Simulation summary

r²SCAN gives InZnCuY (No. 216) an average volume per atom of 18.7 A^3/atom.
HSE predicts that Y2ScAlN4 (Pmmm) has an average volume per atom of 12.5 A^3/atom.
PET-MAD-S 1.6 (machine-learned potential) predicts that In3B2Sb5 (C2/m) has an average volume per atom of 24.5 A^3/atom.
r2SCAN+rVV10 gives U2KSe6 (No. 12) an average volume per atom of 27.2 A^3/atom. In the lab, U2KSe6 (Immm) shows a volume of 27.17 Å³/atom (153 K, diffraction).
SevenNet-0 (machine-learned potential) predicts that SrEuAg2Cu2Ge4 (C222) has an average volume per atom of 20.2 A^3/atom.
SCAN+rVV10 predicts that TeSe3O8 (Ama2) has an average volume per atom of 14.7 A^3/atom.
r²SCAN predicts that CuSc3N (No. 221) has an average volume per atom of 16.6 A^3/atom.
r²SCAN predicts that Be3As2 (P42/nmc) has an average volume per atom of 14.8 A^3/atom.
MS-B86bl predicts that Al4As3Sb (No. 160) has an average volume per atom of 25.0 A^3/atom.
MACE-MPA-0 (machine-learned potential) gives InSbSe2 (No. 123) an average volume per atom of 26.4 A^3/atom.
r²SCAN predicts that Hf3V8In (R3m) has an average volume per atom of 16.6 A^3/atom.
PET-OMat-S (machine-learned potential) gives AuAgCo2Ca2Ge4 (No. 21) (remark: not the ground state) an average volume per atom of 18.8 A^3/atom.